First-principles data

Calculations on the (001) face of Hf2Sb3Te (#129) with r2SCAN+rVV10 yield an E_surf of 0.53 J m⁻².

With DFT-PBEsol, we obtain for SbTe2I (#51) (remark: doubtful) a near-Fermi-level density of states (DOS, window half-width ≈ 0.4 eV) of 0.306 states/eV per atom.

With r2SCAN+U, we obtain for Cs2MnO4 (caesium manganate) (#36) a volumetric mass density of 4.26 g/cm³.

With r2SCAN+U, we obtain for FeO2 (iron dioxide) (#5) a maximum atomic magnetic moment μ_max of 3.91 Bohr magnetons, a magnetic polarization J of 0.00 T and an energy advantage of parallel spin alignment over the best alternative arrangement of -85.8 meV per magnetic atom.

With DFT (r2SCAN), we obtain for AgVO3 (silver metavanadate) (#26) a net spin moment of 0.00 μB per atom.

Calculations on hcp elemental silver (+2% uniaxial strain along [1-100]) with SCC-DFTB (tight binding) yield a near-Fermi-level density of states (DOS, window half-width ≈ 0.2 eV) of 0.354 states/eV per atom, a ⟨v_F⟩ of 11.10 10⁵ m/s, an E(ε) − E(0) of 1.342 meV atom⁻¹ and a uniaxial stress σ (positive in tension) of 0.977 GPa.

Calculations on Co5Pt (#155) (double counting: fixed, kelvin: 600) with PBEsol+DMFT at 600 K with a fixed double counting yield a magnetic-ion character at the poorer band edge in DMFT, set to 0 if gapless or if a wide band determines the gap of 0.0 %.

With DFT (r2SCAN), we obtain for CaZn(SCN)4 (#1) a volumetric mass density of 1.72 g/cm³ and a cohesive energy (E_coh) of 4.86 eV/atom.

With GLLB-SC, we obtain for tetragonal lead titanium oxide (#99) (at 10 GPa) (remark: doubtful) an effective mass of electrons of 0.85 m_0.

With MACE-MPA-0 (machine-learned potential), we obtain for In2NSb (#115) (remark: doubtful: it relaxed to a cell whose proportions differ from the given one's by over 8%) a mean atomic volume of 24.2 Å^3/atom.

With rev-vdW-DF2, we obtain for ordered ThSe0.5S1.5 (#26) a ΔH_f of -2.08 eV/atom.

Calculations on Heusler Pd2ZrAl with DFT (r2SCAN) yield a net spin moment of 0.00 μB per atom.

Calculations on ZrSiC2 (#186) with DFT-PBE (remark: doubtful) yield a low-frequency dielectric constant of 19.5.

Calculations on NiMn2FeO6 (#1) with DFT (r2SCAN) yield a maximum atomic magnetic moment μ_max of 3.65 Bohr magnetons, a magnetic polarization J of 0.00 T and an energy advantage of parallel spin alignment over the best alternative arrangement of -181 meV per magnetic atom.

Calculations on alpha-mercurous molybdate with an optimally tuned hybrid (PBE-based, with a spin-orbit correction) yield a calculated band gap indirectness (E_dir − E_g) from the optimally tuned hybrid of 0.08 eV.

With r2SCAN+D3(BJ), we obtain for a nanosheet of Sn3S2Se4 (#8) (1 layer) (remark: doubtful: it includes the strain energy of another functional's geometry) a ΔH_f of -0.42 eV/atom.

Calculations on CsGaSnTe4 (#125) with r2SCAN+rVV10 yield a mean atomic volume of 42.1 Å^3/atom.

With DFT-PBE, we obtain for CsCl-type RuSi (Pm-3m) (+1.5% uniaxial strain along [110]) an E(ε) − E(0) of 1.659 meV atom⁻¹ and a uniaxial stress σ (positive in tension) of 3.087 GPa.

Calculations on zinc-blende boron nitride (-0.5% biaxial strain in the (111) plane) with PW91 yield a calculated smallest valence-to-conduction band gap at the same k-point of 8.751 eV. In experiments on BN (hexagonal (layered), P63/mmc), the smallest direct gap is 6.42 eV (film, 300 K, photocurrent excitation spectroscopy).

With DFT (r2SCAN), we obtain for LiPF6 (lithium hexafluorophosphate) (#148) a frequency of the highest optical mode at q = 0 neglecting LO–TO splitting of 810 cm-1, a position of the strongest Raman peak of 747 cm-1, a dS/dΩ of the strongest Raman line with ω > 50 cm⁻¹ of 27.0 10⁻⁹ per cm and steradian, a total Raman efficiency S_tot for shifts above 50 cm⁻¹ without LO lines of 42.1 10⁻⁹ per cm and steradian and a Raman peak area ratio A_strongest/A_total for non-LO modes above 50 cm⁻¹ of 64 %.

With PBEsol+DMFT at 1200 K with a fixed double counting, paramagnetic, we obtain for Fe7As (I4/mmm) (double counting: fixed, kelvin: 1200) an energy gap from paramagnetic DMFT of 0.0 eV, a largest screened local moment along one axis from paramagnetic DMFT of 2.4 Bohr magnetons and a largest equal-time local moment along one axis in DMFT of 2.68 Bohr magnetons.

Calculations on NaPCO (R3m) with SevenNet-0 (machine-learned potential) yield a C11 of 11.99 GPa, a C12 of 19.61 GPa, a C13 of 5.91 GPa, a C33 of 17.28 GPa and a C44 of 0.69 GPa.

With DFT-PBE, we obtain for LiVI3 (R3c) a volumetric mass density of 4.87 g/cm³, an energy above the convex hull of competing phases of 86 meV atom⁻¹ and a cohesive energy (E_coh) of 2.89 eV/atom.

Calculations on rock-salt calcia (#225) (+3% uniaxial strain along [001], other dimensions held) with DFT (LDA) yield a calculated smallest valence-to-conduction band gap at the same k-point of 3.829 eV. Measurements on unstrained CaO (NaCl type, Fm-3m) find a smallest direct gap of 6.88 eV (single crystal, 2 K, direct gap at X point).